First-principles data

| Compound | Symmetry | System | Method | Remark | Result | expt. |
|---|---|---|---|---|---|---|
| VW3 | Fm-3m | - | DFT-r2SCAN | - | DOS near E_F (about ±0.4 eV) 0.421 states/eV per atom | - |
| MoS2Se2Sn | Pm | - | PBE+D3(BJ) | - | DOS near E_F (about ±0.4 eV) 0.310 states/eV per atom | - |
| CrMo | Pm-3m | - | WC | - | DOS near E_F (about ±0.4 eV) 0.698 states/eV per atom | - |
| CoNiSi2V2 | P-4m2 | - | RPBE | doubtful | DOS near E_F (about ±0.4 eV) 0.717 states/eV per atom; spin polarization near the Fermi level 44.40 % | - |
| Sc4Co7Ge6 | Im-3m | - | DFT-r2SCAN | - | DOS near E_F (about ±0.4 eV) 0.546 states/eV per atom | - |
| B2 AlRu | Pm-3m | - | DFT-PBEsol | - | DOS near E_F (about ±0.4 eV) 0.773 states/eV per atom; G_Hill 114.8 GPa; E_VRH 293.6 GPa; elastic stiffness constant C11 339.7 GPa; elastic stiffness constant C12 161.8 GPa; elastic stiffness constant C44 136.2 GPa | shear modulus = 106 GPa (polycrystal, experimental column of Table 8), Young's modulus = 267 GPa (B2) |
| Co2CrSi | Fm-3m | neutral Cr-on-Co antisite defect, periodic cell with 32 atoms | DFT-PBE | doubtful | DOS near E_F (about ±0.4 eV) 0.609 states/eV per atom; spin polarization near the Fermi level 74.54 %; net spin magnetization integrated over the cell 29 Bohr magnetons; maximum spin magnetic moment on a single atom 2.016 Bohr magnetons | - |
| Cu2MgO4Zn | Pmmm | - | PBE+U | - | DOS near E_F (about ±0.4 eV) 0.340 states/eV per atom | - |
| osbornite (NTi) | - | O substitutional on N, 12.5% O-doped | DFT-PBEsol | - | DOS near E_F (about ±0.4 eV) 0.390 states/eV per atom | - |
| Al4Co3Ni | Im-3m | - | DFT-r2SCAN | - | DOS near E_F (about ±0.4 eV) 0.359 states/eV per atom; spin polarization near the Fermi level 37.87 %; maximum spin magnetic moment on a single atom 0.623 Bohr magnetons | - |
| C4HfNb3 | Pm-3m | - | DFT-PBEsol | - | DOS near E_F (about ±0.4 eV) 0.324 states/eV per atom; Γ-point frequency of the computational cell's topmost phonon branch 654.6 cm-1 | - |
| ordered AuGa1.75Al0.25 | Amm2 | neutral Ga-on-Au antisite defect (next to 8 Ga), periodic cell with 24 atoms | DFT-PBEsol | - | DOS near E_F (about ±0.4 eV) 0.312 states/eV per atom | - |
| Al2Hf | Fd-3m | Au substitutional on Al, 25% Au-doped | LDA+SOC | - | DOS near E_F (about ±0.4 eV) 0.643 states/eV per atom | - |
| Co3Rh | P-6m2 | - | DFT-PBE | - | DOS near E_F (about ±0.4 eV) 1.117 states/eV per atom; spin polarization near the Fermi level -36.96 %; maximum spin magnetic moment on a single atom 1.789 Bohr magnetons | - |
| rocksalt CTi | Fm-3m | - | DFT-PBEsol | - | DOS near E_F (about ±0.4 eV) 0.160 states/eV per atom; G_Hill 190.3 GPa; E_VRH 461.3 GPa; elastic stiffness constant C11 551.9 GPa; elastic stiffness constant C12 124.0 GPa; elastic stiffness constant C44 176.1 GPa | shear modulus = 182 GPa (cubic, polycrystal, 293 K, isotropic average from single-crystal data), Young's modulus = 430 GPa (298 K), C11 = 500 GPa (cubic, single crystal, 298 K), C12 = 113 GPa (NaCl structure), C44 = 175 GPa (cubic, single crystal, 298 K) |
| InW3 | Fm-3m | - | DFT-r2SCAN | - | DOS near E_F (about ±0.4 eV) 0.728 states/eV per atom | - |